Crystal  Space group  System  lab value  Method  Remark  Result
Ni2SiO4 (dinickel orthosilicate)  Fd-3m  -  Ni2SiO4 (Pnma): ordered moment 2.08 μB (for Ni, the larger of two sites' moments, at 2 K, by neutron diffraction, on a powder)  r2SCAN+U  -  maximum sphere-projected spin moment 1.70 μB; altermagnetic stabilisation energy, min E_other − min EAM -11 meV per magnetic atom
ZrMn6AlSn5  P-6m2  -  -  DFT-PBEsol  -  a 5.266 Å; unit cell dimension c 8.735 Å
TlZnPO4  P21  -  -  DFT-r2SCAN  -  largest longitudinal component of the piezoelectric stress tensor in any direction 0.50 C/m2; longitudinal piezoelectric d constant maximised over direction 7.1 pC/N; maximum piezoelectric strain constant in shear 16.9 pC/N; abs(dh) 2.3 pC/N; maximum longitudinal g coefficient 51.7 mV m/N; max. thickness-mode k² 2.0 %
Rh on Ga2AsP(001)  -  -  -  r2SCAN with HSE06 band edges  this method failed a lab check: a barrier's change between two contacts on one III–V crystal; this method failed a lab check: a barrier's change between two nitrides or other such compounds on Si or Ge  Ec − EF at the interface 1.17 eV; EF − Ev at the interface 0.64 eV
Zn2SSe  R3m  -  -  PBEsol+D3  -  conduction-band effective mass 0.13 mₑ
CdGaF6  R-3  -  -  PET-MAD-S 1.6 (machine-learned potential)  -  polycrystalline shear modulus in the Voigt-Reuss-Hill approximation 19.53 GPa; Young's modulus (Voigt–Reuss–Hill average) 45.45 GPa; c11 43.15 GPa; c12 -3.27 GPa; c13 20.56 GPa; c33 64.02 GPa
Zr2CAs  P63/mmc  -  -  DFT (LDA)  -  V/N 15.8 Å³/atom
La3Hf4N4  P-3m1  -  -  DFT-r2SCAN  the magnetic order is undecided  largest atom-resolved magnetic moment 0.14 μB; saturation magnetization 0.01 T; modulus of the electron spin polarization P(EF) 2 %; lowest energy among non-FM spin configurations, referenced to FM -1.8 meV per magnetic atom
Zr2V17  R-3m  -  -  DFT-r2SCAN  -  intraband plasma frequency 2.37 eV; root-mean-square Fermi velocity 1.90 ×10⁵ m/s; product of resistivity and mean free path 18.3 ×10⁻¹⁶ Ω m²; plasma frequency along the direction where it is lowest 2.28 eV; largest principal value of ωp 2.54 eV; ρλ along the most favorable axis 16.8 ×10⁻¹⁶ Ω m²
MgSb2Se4  C2/m  temperature: 300  -  Boltzmann equation in r2SCAN+rVV10  -  direction-averaged lattice contribution to the thermal conductivity at 300 K from Boltzmann transport theory at the r2SCAN level 1.60 W/m·K; lowest directional κL at 300 K (r2SCAN+vdW) 0.57 W/m·K; r2SCAN+rVV10 anisotropy ratio (max/min) of the lattice thermal conductivity at 300 K 5.2; r2SCAN+vdW average phonon linewidth-to-frequency ratio at 300 K 3.3 %; fractional contribution of intermode tunnelling to κph at T = 300 K from the phonon Boltzmann equation in r2SCAN 10.73 %
CuCdAlTe3  Cm  aluminum monovacancy (V_{Al})  -  r2SCAN+rVV10 with HSE06 band edges  -  no. of unpaired electrons for defect charge 0 1; no. of unpaired electrons for defect charge -2 1; no. of unpaired electrons for defect charge -3 0.00
Y5ScZn4  Pmmm  -  -  DFT-r2SCAN  -  saturation magnetization 0.024 T; spin polarisation P(EF) 6 %
BaCo2Si  P63/mmc  -  -  DFT (LDA)  doubtful: it includes the strain energy of another functional's geometry  E_f -0.29 eV per atom
TiNb3Ir4  P4/mmm  -  -  DFT-r2SCAN  -  V/N 15.6 Å³/atom
Zr9S2  I41/amd  (112) facet  -  DFT-r2SCAN  -  E_vac − EF 3.61 eV
BaNi4InO7  F-43m  uudd state  -  WC  -  largest on-site spin moment 1.239 μB; relative energy E_rel (ferromagnetic start = 0) 59.09 meV per Ni atom
LaAg9Zn3  C2/m  -  -  DFT-r2SCAN  -  C11 147 GPa; C12 64.3 GPa; C13 68.5 GPa; C22 132 GPa; C23 85.3 GPa; C33 126 GPa
CaMg5Sb4  P-3m1  -  -  PBE0  -  calculated band gap 1.42 eV
Eu3Al2P4  C2/c  -  -  DFT-r2SCAN  -  net spin moment 2.33 μ_B/atom
Fe5Co3  Cmmm  -  -  DFT-r2SCAN  -  saturation magnetization 2.44 T; spin polarisation P(EF) -2 %
ZrVMo  Imma  (013) facet  -  DFT-r2SCAN  -  E_surf 2.40 J m-2
GaAl2(PO4)3  C2  -  -  DFT-r2SCAN  signs depend on the cell's orientation  Pockels coefficient r12 -0.55 pm/V; Pockels coefficient r41 -0.50 pm/V; Pockels coefficient r61 -0.44 pm/V; Pockels coefficient r63 -0.40 pm/V; Pockels coefficient r52 -0.35 pm/V; Pockels coefficient r22 0.29 pm/V
Ba4PbCl10  R-3m  -  -  r2SCAN+rVV10  -  rms vibrational amplitude of barium along a single axis at T = 298 K 0.116 Å; rms vibrational amplitude of lead along a single axis at T = 298 K 0.229 Å; rms vibrational amplitude of chlorine along a single axis at T = 298 K 0.130 Å
Ni2F5  C2/c  -  -  DFT-r2SCAN  -  V/N 10.6 Å³/atom